First-principles data

According to anisotropic Eliashberg theory in PBEsol, Sr2AgAu (Amm2) has a Tc obtained by solving the anisotropic Eliashberg equations of 0.0 K.
According to anisotropic Eliashberg theory in PBEsol, Ti2Nb2Hg (I4/mmm) has a Tc obtained by solving the anisotropic Eliashberg equations of 1.6 K.
At the anisotropic Eliashberg theory in PBEsol level, ThSb2 (P4/nmm) shows a Tc obtained by solving the anisotropic Eliashberg equations of 0.0 K.
According to anisotropic Eliashberg theory in PBEsol, Cu2SbS4 (P-3m1) has a Tc obtained by solving the anisotropic Eliashberg equations of 1.9 K.
According to anisotropic Eliashberg theory in PBEsol, AgS2 (Pa-3) has a Tc obtained by solving the anisotropic Eliashberg equations of 2.9 K.
According to anisotropic Eliashberg theory in PBEsol, Ru2BeSi (Fm-3m) has a Tc obtained by solving the anisotropic Eliashberg equations of 0.8 K.
At the anisotropic Eliashberg theory in PBEsol level, Y3Ag2Al7 (R-3m) shows a Tc obtained by solving the anisotropic Eliashberg equations of 0.0 K.
According to anisotropic Eliashberg theory in PBEsol, La2In2I (P6_3/mmc) has a Tc obtained by solving the anisotropic Eliashberg equations of 0.0 K.
At the anisotropic Eliashberg theory in PBEsol level, Ni3In2Se2 (R-3m) shows a Tc obtained by solving the anisotropic Eliashberg equations of 0.0 K.
At the anisotropic Eliashberg theory in PBEsol level, La2AsI2 (P-3m1) shows a Tc obtained by solving the anisotropic Eliashberg equations of 0.0 K.
At the anisotropic Eliashberg theory in PBEsol level, NbGa3 (I4/mmm) shows a Tc obtained by solving the anisotropic Eliashberg equations of 0.0 K.
At the anisotropic Eliashberg theory in PBEsol level, Nb5W (P4/mmm) shows a Tc obtained by solving the anisotropic Eliashberg equations of 8.3 K.
At the anisotropic Eliashberg theory in PBEsol level, Hf2ZnH2 (I4/mmm) shows a Tc obtained by solving the anisotropic Eliashberg equations of 0.0 K.
At the anisotropic Eliashberg theory in PBEsol level, LuSi (Cmcm) shows a Tc obtained by solving the anisotropic Eliashberg equations of 0.0 K.
According to anisotropic Eliashberg theory in PBEsol, B2 YbAu has a Tc obtained by solving the anisotropic Eliashberg equations of 0.0 K.
According to anisotropic Eliashberg theory in PBEsol, LiZrRuGe (F-43m) has a Tc obtained by solving the anisotropic Eliashberg equations of 10.7 K.
According to anisotropic Eliashberg theory in PBEsol, La3NiPt4 (P-6) has a Tc obtained by solving the anisotropic Eliashberg equations of 0.0 K.
At the anisotropic Eliashberg theory in PBEsol level, RbAgPb3 (I4mm) shows a Tc obtained by solving the anisotropic Eliashberg equations of 1.0 K.
According to anisotropic Eliashberg theory in PBEsol, Yb2IrIn8 (P4/mmm) has a Tc obtained by solving the anisotropic Eliashberg equations of 0.0 K.
According to anisotropic Eliashberg theory in PBEsol, tetragonal SnP has a Tc obtained by solving the anisotropic Eliashberg equations of 0.1 K. As measured, SnP (Fm-3m) has a superconducting temperature of 2.8 K.
At the anisotropic Eliashberg theory in PBEsol level, ThMg2 (P6_3/mmc) shows a Tc obtained by solving the anisotropic Eliashberg equations of 3.1 K.
At the anisotropic Eliashberg theory in PBEsol level, Mo2NH (R-3m) shows a Tc obtained by solving the anisotropic Eliashberg equations of 10.7 K.
At the anisotropic Eliashberg theory in PBEsol level, ThSnSb (P4/nmm) shows a Tc obtained by solving the anisotropic Eliashberg equations of 0.8 K.
At the anisotropic Eliashberg theory in PBEsol level, Li2HgSn (Fm-3m) shows a Tc obtained by solving the anisotropic Eliashberg equations of 3.4 K.